Simulation summary

Within r²SCAN+U, FeAlO4 (I41md) is found to have a per-atom electron population of the occupied Fe(3d) states of 5.6, a centre of gravity of the occupied Fe 3d states with respect to the Fermi energy of -5.67 eV, a per-atom electron population of the occupied Al(3p) states of 0.6, a centre of gravity of the occupied Al 3p states with respect to the Fermi energy of -4.47 eV, a per-atom electron population of the occupied O(2p) states of 4.9 and a centre of gravity of the occupied O 2p states with respect to the Fermi energy of -3.15 eV.
The (001) surface of HfRh4Zn2Ga (P4/mmm) (ending in half a plane of ZnGa over 2 Rh) was studied in r2SCAN meta-GGA, where its mean of the two principal surface stresses (tension positive) equals 2.1 N/m.
Within r²SCAN+rVV10, Cu₂BeSiTe₄ (I-42m) (calculated at 300 K) is found to have a frequency below which phonons contribute 50% of κL of 39 1/cm and a frequency below which phonons contribute 90% of κL of 81 1/cm.
Within r²SCAN+D3(BJ), HfSeHI (Cm) is found to have an atomic volume of 20.5 Å³ per atom.
Within r2SCAN meta-GGA, zinc germanium tungsten oxide glass (Ge/(Zn+Ge+W) = 0.23, W/(Zn+Ge+W) = 0.19) (remark: a learned potential made the glass) is found to have a DC dielectric constant of 11.8.
W(100) (Im-3m) with an AlN(10-10) (P6₃mc) overlayer was studied in r²SCAN+rVV10 (remark: this method missed its lab check), where its film's static dielectric constant along the surface normal equals 7.88.
Within r2SCAN meta-GGA, LaNiPtAl (R3m) is found to have an imaginary dielectric function ε2 (interband only) at 3 eV of 9.1 and an imaginary dielectric function ε2 (interband only) at 5 eV of 5.5.
Within HSE06 hybrid DFT, CuZn₂(AsO₄)₂ (P-1) is found to have a theoretical Eg^dir of 4.08 eV, a mass per unit volume of 4.93 g/cm^3 and an energy above the convex hull of competing phases of -5 meV per atom. In experiments on it, the density is 5.23 g/cm³ (stranskiite, single crystal, measured specific gravity).
Within r2SCAN meta-GGA, the (11-20) surface of Cr2RhN (R3m) (4.0 Å film) is found to have a workfunction of 4.20 eV.
Within r2SCAN meta-GGA, Th2SbTe (R-3m) is found to have a shear elastic modulus of 26 GPa and an E-modulus of 71 GPa.
a (001)-oriented TaNb₄Se₂S₂ surface (C2/m) (Se-terminated, with Nb beneath) was studied in r2SCAN meta-GGA, where its perpendicular relaxation of the outermost selenium atoms away from the slab's central plane equals 0.03 Å.
Cu₃Ga₃S₃Te₂Se (P31m) was studied in rVV10, where its polycrystalline shear modulus in the Voigt-Reuss-Hill approximation equals 14.43 GPa, its E_VRH equals 37.42 GPa, its C11 equals 86.64 GPa, its C12 equals 32.83 GPa, its C13 equals 12.13 GPa and its C33 equals 31.64 GPa.
Within r2SCAN meta-GGA, Fr₂(O₂)F₆ (P1) is found to have a mean Bader charge on francium atoms of 0.96 e, a mean Bader charge on oxygen atoms of 0.27 e and a mean Bader charge on fluorine atoms of -0.41 e.
Within r2SCAN meta-GGA, Ca3Hf2ZrN6 (C2/m) is found to have an electron effective mass for density of states calculations of 0.84 m₀, an effective density of states in the conduction band at 300 K of 1.9e+19 cm⁻³, an energy separation to the next conduction band of 1.26 eV, an effective mass (holes) of 0.51 m₀, a hole DOS mass mdh of 0.87 m₀ and an effective valence band density of states (300 K) of 2e+19 cm⁻³.
ordered WGe₀.₅Si₀.₅ (Fm-3m) was studied in MACE-MPA-0 (machine-learned potential), where its ΔEf equals 0.24 eV per atom.
Within HSE06 hybrid DFT, Cu₂PbSe₂Te (Imm2) is found to have a D(E) averaged from about 0.2 eV below to about 0.2 eV above EF of 0.281 states/eV per atom.
ordered Mg₀.₅Zn₀.₅O (Pna2₁) was studied in r2SCAN meta-GGA, where its K0 equals 137 GPa.
The point defect Cu_Sr in SrCuSb (P6₃/mmc) was studied in r²SCAN+rVV10 with HSE06 band edges, where its trap level Et − Ev (−1/0) equals 0.01 eV and its trap depth Ec − Et (−1/0) equals 0.40 eV.
Ba vacancy in Ba3P6O6N8 (P-3) (site 1a at 0 0 0) was studied in r²SCAN with HSE06 band edges (remark: further charges may be stable), where its N_unpaired (q = -1) equals 1 and its N_unpaired (q = -2) equals 0.00.
HoB₄ (P4/mbm) was studied in r2SCAN meta-GGA, where its stiffness coefficient c11 equals 472 GPa, its stiffness coefficient c12 equals 80.4 GPa, its stiffness coefficient c13 equals 31.2 GPa, its stiffness coefficient c33 equals 462 GPa, its stiffness coefficient c44 equals 109 GPa and its stiffness coefficient c66 equals 136 GPa.
Within r2SCAN meta-GGA, a (101)-oriented MnAl₃ surface (I4/mmm) (terminated by half a layer of Al, with Al and Mn beneath) is found to have a perpendicular relaxation of the outermost aluminum atoms away from the slab's central plane of -0.08 Å.
Within r²SCAN+U, BaAgFeF₇ (Cc) is found to have an electron effective mass for density of states calculations of 19 m₀, an effective density of states in the conduction band at 300 K of 2e+21 cm⁻³, an energy offset of the next same-spin conduction band of 0.00 eV, a hole DOS mass mdh of 22 m₀, an effective valence band density of states (300 K) of 2.6e+21 cm⁻³ and an energy offset ΔE to the next same-spin valence band of 0.00 eV.
Within a Pourbaix diagram (r²SCAN, with tabulated energies of ions and oxides), Pt₅Ga₃ (Cmmm) (pH: 7) is found to have a Gibbs free energy relative to the stable Pourbaix phases at 1.23 V and pH 7 of 1.93 eV per atom, a dissolved plus gaseous atom fraction on an O- and H-free basis (pH = 7, E = 1.23 V) of 0.00 % and a V(O-containing solid products)/V(parent) at pH 7, E = 1.23 V of 2.0.
Within r²SCAN+U, LiMnF₅ (Pmmn) is found to have a magnetic moment per atom of 0.00 μB/atom.